crystal	symmetry	case	method	remark	result	experiment
ecandrewsite (zinc metatitanate)	-	-	HSE06 hybrid DFT	-	computed minimum direct band gap 4.88 eV; D_calc 5.19 g cm⁻³; energy relative to the most stable decomposition products 25 meV atom⁻¹	band gap = 3.06 eV, density = 5.12 g/cm³ (298 K)
C15H18N2	P-1, no. 2	-	HSE06 hybrid DFT	-	computed minimum direct band gap 4.02 eV; computed energy gap including spin-orbit interaction 3.97 eV	-
CsYZnSe3	Cmcm, no. 63	geometry optimized at the r²SCAN+rVV10 level	QSGW	-	computed minimum direct band gap 4.38 eV	band gap = 2.29 eV ((001) face, optical)
FeWTe2	P3m1	-	HSE06 hybrid DFT	-	computed minimum direct band gap 0.52 eV	-
SrCoIO6	P312, no. 149	-	HSE06 hybrid DFT	-	computed minimum direct band gap 4.35 eV; computed energy gap including spin-orbit interaction 4.15 eV; computed smallest direct gap including spin–orbit coupling (SOC) 4.30 eV	-
SrB2C8	Ima2, no. 46	-	HSE06 hybrid DFT	-	computed minimum direct band gap 0.71 eV; D_calc 2.42 g cm⁻³; energy relative to the most stable decomposition products 22 meV atom⁻¹	-
Rb5AgBi2	P6_3/mmc, no. 194	-	HSE06 hybrid DFT	-	computed minimum direct band gap 0.63 eV; computed energy gap including spin-orbit interaction 0.14 eV; computed smallest direct gap including spin–orbit coupling (SOC) 0.14 eV	-
ZnB12O14(OH)10	P2_1/c, no. 14	geometry optimized at the r²SCAN+rVV10 level	mBJ	-	computed minimum direct band gap 8.76 eV	-
C4H12AgNSe5	Cc	-	HSE06 hybrid DFT	-	computed minimum direct band gap 1.96 eV; computed energy gap including spin-orbit interaction 1.94 eV	-
LaGaOSe2	Pca21	-	HSE06 hybrid DFT	-	computed minimum direct band gap 2.61 eV; computed energy gap including spin-orbit interaction 2.46 eV	-
PbAsO2Cl	P2_12_12_1, no. 19	-	r2SCAN meta-GGA	-	computed minimum direct band gap 3.84 eV; computed energy gap including spin-orbit interaction 3.33 eV	-
KIr(PO4)2	C2/m	-	HSE06 hybrid DFT	-	computed minimum direct band gap 1.55 eV	-
Ba3BiFe2O8	P-3m1	-	r²SCAN+U	-	computed minimum direct band gap 1.06 eV; computed energy gap including spin-orbit interaction 1.07 eV	-
NaLi2VSe4	I-42m, no. 121	-	HSE06 hybrid DFT	-	computed minimum direct band gap 2.18 eV; computed energy gap including spin-orbit interaction 1.89 eV	-
murdochite-type Mg6MnO8	-	-	GW (G₀W₀@r²SCAN)	-	computed minimum direct band gap 5.35 eV; computed energy gap including spin-orbit interaction 5.31 eV; Z(VBM) 0.74; Z_CBM 0.75	-
In2TeS2	I41md	-	r²SCAN+rVV10	-	computed minimum direct band gap 2.03 eV; computed energy gap including spin-orbit interaction 1.92 eV	-
lead iodate (Pb(IO3)2)	Pbcn, no. 60	-	HSE06 hybrid DFT	-	computed minimum direct band gap 3.95 eV; computed energy gap including spin-orbit interaction 3.68 eV; computed smallest direct gap including spin–orbit coupling (SOC) 3.83 eV	-
Sc2HfS5	Cmcm, no. 63	-	HSE06 hybrid DFT	-	computed minimum direct band gap 2.54 eV; computed energy gap including spin-orbit interaction 2.36 eV; computed smallest direct gap including spin–orbit coupling (SOC) 2.54 eV	-
TiVSe2I2	Imm2, no. 44	-	r²SCAN+rVV10	-	computed minimum direct band gap 0.54 eV; computed energy gap including spin-orbit interaction 0.41 eV	-
calcium metaniobate (CaNb2O6)	Pbcn, no. 60	-	r²SCANh	-	computed minimum direct band gap 5.23 eV	-
ordered Rb0.5K0.5Si3As3	Pmc2_1, no. 26	-	HSE06 hybrid DFT	-	computed minimum direct band gap 2.02 eV	-
AgFeBr5	C2/c, no. 15	-	HSE06 hybrid DFT	-	computed minimum direct band gap 0.54 eV	-
potassium plumbite (K2PbO2)	P-1, no. 2	-	r2SCAN meta-GGA	-	computed minimum direct band gap 2.22 eV	-
Ba4N2IBr	R-3m	-	HSE06 hybrid DFT	-	computed minimum direct band gap 1.92 eV; computed energy gap including spin-orbit interaction 1.91 eV; computed smallest direct gap including spin–orbit coupling (SOC) 1.91 eV	-
lanthanum tantalum oxynitride (LaTaON2)	P1, no. 1	-	r2SCAN meta-GGA	-	computed minimum direct band gap 1.68 eV; computed energy gap including spin-orbit interaction 1.64 eV	LaTaON2 (alloy, Imma): band gap = 2.0 eV (optical measurement); LaTaON2 (perovskite): optical gap = 2.0 eV (powder, 298 K, diffuse reflectance onset)
K3TmY2S6	C2/m, no. 12	-	r²SCAN+rVV10	4f levels left out	computed minimum direct band gap 3.08 eV	-
ZnCo3O7	R-3, no. 148	-	r²SCAN+U	-	computed minimum direct band gap 1.36 eV	-
LaYCu2O2Se2	Pmma	-	HSE06 hybrid DFT	-	computed minimum direct band gap 2.36 eV; computed energy gap including spin-orbit interaction 2.28 eV; D_calc 6.49 g cm⁻³; energy relative to the most stable decomposition products 6 meV atom⁻¹	-
silica (SiO2)	Ama2, no. 40	-	HSE06 hybrid DFT	-	computed minimum direct band gap 7.56 eV; computed energy gap including spin-orbit interaction 7.56 eV	SiO2 (P42/mnm): optical gap = 8.75 eV (single crystal, 290 K, optical absorption threshold); SiO2 (quartz, P3121): band gap = 9.0 eV (approximate)
FrK2Sc(PO4)2	P-3m1, no. 164	-	HSE06 hybrid DFT	-	computed minimum direct band gap 6.28 eV; computed energy gap including spin-orbit interaction 6.13 eV; computed smallest direct gap including spin–orbit coupling (SOC) 6.25 eV	-
Na2In2SiS6	Cc	-	HSE06 hybrid DFT	-	computed minimum direct band gap 3.46 eV; computed energy gap including spin-orbit interaction 3.46 eV	band gap = 3.27 eV (monoclinic)
CdI2-type tin diselenide	-	-	HSE06 hybrid DFT	-	computed minimum direct band gap 1.85 eV	smallest direct gap = 1.62 eV (CdI2 type (C6), direct transition, optical absorption)